- ScHfSnC (space group P6_3mc, No. 186): r2SCAN electrons per atom (filled shells, Sc 3d) 1.8, band centre from the Fermi level (filled shells, Sc 3d) -2.32 eV, electrons per atom (filled shells, Hf 5d) 2.9, electrons per atom (filled shells, Sn 5s) 1.5, band centre from the Fermi level (filled shells, Sn 5s) -7.42 eV, electrons per atom (filled shells, Sn 5p) 2.8
- Na2S5 (space group Pnma, No. 62), electron transport: HSE06 with spin–orbit coupling Seebeck coefficient at 900 K (doping 1e+18 per cm³) -766 μV/K, Seebeck coefficient at 900 K (doping 1e+19 per cm³) -568 μV/K, Seebeck coefficient at 900 K (doping 1e+20 per cm³) -370 μV/K, Seebeck coefficient at 900 K (doping 1e+21 per cm³) -172 μV/K
- Li(H2SeO3)(HSeO3) (space group Pc, No. 7): PBE energy of formation -1.05 eV per atom [expt.: formation enthalpy -1.1847 eV/atom (single crystal, 298.15 K, solution calorimetry)]
- Ag2MgScF7 (space group Imm2, No. 44): r2SCAN electron density of states mass 0.61 m_e, effective density of conduction states at 300 K 1.2e+19 per cm³, distance to the next conduction band 2.29 eV, hole mass 20 m_e, hole density of states mass 15 m_e, effective density of valence states at 300 K 1.5e+21 per cm³
- Sr6Si2ON (space group Fm-3m): r2SCAN+rVV10 field gradient Vzz (N) 0.00 ×10²¹ V/m²
- epsilon-VO(PO4) (space group Cc, No. 9), electron transport: HSE06 with spin–orbit coupling highest power factor over relaxation time (300 K) 14 ×10¹⁰ W/(m K² s), highest power factor over relaxation time (600 K) 26 ×10¹⁰ W/(m K² s), highest power factor over relaxation time (900 K) 30 ×10¹⁰ W/(m K² s)
- NdSeF (space group P4/nmm), (001) surface, ending in Se over Nd, from the bulk band edges: HSE06 (remark: 4f levels left out) surface electron affinity 4.89 eV
- Ba2MgO3 (space group C2/c, No. 15), for T = 300 K: r2SCAN lattice thermal conductivity 2.1 W/(m K), isotopically pure lattice thermal conductivity 2.1 W/(m K), lattice thermal conductivity in 100 nm grains 1.6 W/(m K), lattice thermal diffusivity 1.0 mm²/s, isochoric heat capacity 2.01 MJ/(m³ K), heat capacity weighted anharmonic linewidth percent of frequency 3.8
- BiS2 (space group C2/m, No. 12), oxygen substituting for sulfur, Wyckoff 4i, x = 0.16, y = 0, z = 0.84, growth conditions giving the defect its lowest formation energy: r2SCAN+rVV10 with HSE06 band edges formation energy with Fermi level at valence band top (charge +4) 0.20 eV, formation energy with Fermi level at valence band top (charge +3) 0.82 eV, formation energy with Fermi level at valence band top (charge +2) 0.79 eV, formation energy with Fermi level at valence band top (charge 0) 0.86 eV
- Sc6Fe2Cu (space group Immm, No. 71): r2SCAN energy of formation -0.03 eV per atom
- Cr3O5 (space group C2/c), double counting: following, bands: r2scan, kelvin: 600, wavelength: 633: r2SCAN+DMFT at 600 K with no U on the anions, paramagnetic, from the conductivity under 0.5 eV plasma energy of the conductivity under 0.5 eV by DMFT 1.54 eV
- ZrPtGa (space group P-62c, No. 190): r2SCAN computed band gap 0.00 eV
- CaBiCr2O8 (space group I-4m2): r2SCAN sizes of spin moments (with spin-orbit coupling, Cr) 0.42 μB, net spin moment (with spin-orbit coupling) 0.97 μB per formula unit
- Gd4TiO4Se4 (space group C2/m): r2SCAN elastic constant (C11) 117 GPa, elastic constant (C12) 45.9 GPa, elastic constant (C13) 52.7 GPa, elastic constant (C22) 177 GPa, elastic constant (C23) 40.0 GPa, elastic constant (C33) 143 GPa
- Hf3ZrRu2 (space group P4/mmm): r2SCAN states at the Fermi level per eV per atom of its element (Hf 5d) 0.52, states at the Fermi level per eV per atom of its element (Zr 4d) 0.85, states at the Fermi level per eV per atom of its element (Ru 4d) 0.22
- Bi7Ru3O18 (space group Cm, No. 8): r2SCAN hole mass (along b) 0.65 m_e, hole mass (along c) 0.94 m_e, hole mass (normal to the bc plane) 17 m_e
- Pd9MgZn2 (space group P-3m1): HSE06 volume 14.9 Å³ per atom
- TiV4S8 (space group P63/mmc): r2SCAN electrons per atom (filled shells, Ti 3d) 2.7, band centre from the Fermi level (filled shells, Ti 3d) -3.31 eV, electrons per atom (filled shells, V 3d) 3.9, band centre from the Fermi level (filled shells, V 3d) -2.46 eV, electrons per atom (filled shells, S 3p) 4.5, band centre from the Fermi level (filled shells, S 3p) -4.02 eV
- Fe3Al2Si4 (space group Cmcm, No. 63): LDA energy of formation -0.53 eV per atom
- ZnBrCl (space group Cmc2_1, No. 36): r2SCAN+rVV10 field gradient Vzz (Zn) -0.94 ×10²¹ V/m², field gradient's asymmetry (Zn) 0.26, quadrupole coupling size (Zn) 2.77 MHz, highest NQR line (Zn) 0.820 MHz, field gradient Vzz (Br) -26.9 ×10²¹ V/m², field gradient's asymmetry (Br) 0.54
- MnTiO3 (space group Pnma, No. 62): r2SCAN+U (remark: has imaginary modes; without LO-TO splitting) top optical phonon 775 cm⁻¹ [expt.: MnTiO3 (ilmenite, R-3): highest zone-centre phonon 684 cm⁻¹ (ceramic, 300 K, Raman spectroscopy)]
- HfZrNi2Au2Si4 (space group P-4m2), 1 + 1 superlattice: vdW-DF (remark: doubtful: it includes the strain energy of another functional's geometry) energy of formation -0.27 eV per atom
- CaMnOSe (space group Cmc2_1, No. 36): r2SCAN rms displacement at 298 K (O, a) 0.100 Å, rms displacement at 298 K (O, b) 0.097 Å, rms displacement at 298 K (O, c) 0.097 Å, rms displacement at 298 K (Se, a) 0.095 Å, rms displacement at 298 K (Se, b) 0.110 Å, rms displacement at 298 K (Se, c) 0.093 Å
- C10H10Br2N2 (space group P-1), at 1 GPa: rVV10 lattice constant a 6.393 Å, lattice constant b 7.015 Å, lattice constant c 7.043 Å, density 2.025 g/cm³, mean distance to the nearest neighbour 1.199 Å, shortest distance from C to its first shell of neighbours 1.086 Å [expt.: C10H10Br2N2 (P-1): a = 4.897, b = 7.654, c = 7.971 Å (single crystal, 293 K, single-crystal X-ray diffraction, on the paper's own axes)]
- MnRhSn (space group P6_3/mmc, No. 194): r2SCAN shear modulus 39.5 GPa, Young's modulus 108 GPa, Poisson ratio 0.37, density 9.22 g/cm³, hydrostatic bulk modulus 138 GPa, universal anisotropy index 1.4
- SiTeSe (space group Cc, No. 9): r2SCAN+rVV10 volume 29.5 Å³ per atom
- Rb3LaAc2Te6 (space group C2/m, No. 12): r2SCAN shifted to the HSE06 gap with spin–orbit coupling computed onset above band gap 0.44 eV, onset of direct absorption at 10 per μm 2.85 eV, direct absorption at 589 nm 0.00 per μm, efficiency of an ideal solar cell 0.5 μm thick by direct absorption 8.3 %
- Sc3TaNb2C6 (space group C2/m, No. 12): r2SCAN elastic constant (C44) 180 GPa, elastic constant (C55) 179 GPa, elastic constant (C66) 184 GPa, elastic constant (C15) -13.6 GPa, elastic constant (C25) 14.3 GPa, elastic constant (C35) 0.6 GPa
- MgPd2Al2 (space group P4/mbm, No. 127): r2SCAN elastic constant (C11) 204 GPa, elastic constant (C12) 92.8 GPa, elastic constant (C13) 95.8 GPa, elastic constant (C33) 179 GPa, elastic constant (C44) 61.7 GPa, elastic constant (C66) 51.9 GPa
- Cu2MnZrS4 (space group I-42m, No. 121): r2SCAN energy of formation -0.99 eV per atom
- FrH (space group Fm-3m, No. 225): an optimally tuned hybrid with spin-orbit coupling computed band gap 4.10 eV
- niobium dihydride/aluminum nitride (10-10) Schottky contact: r2SCAN interface energy 2.34 J/m²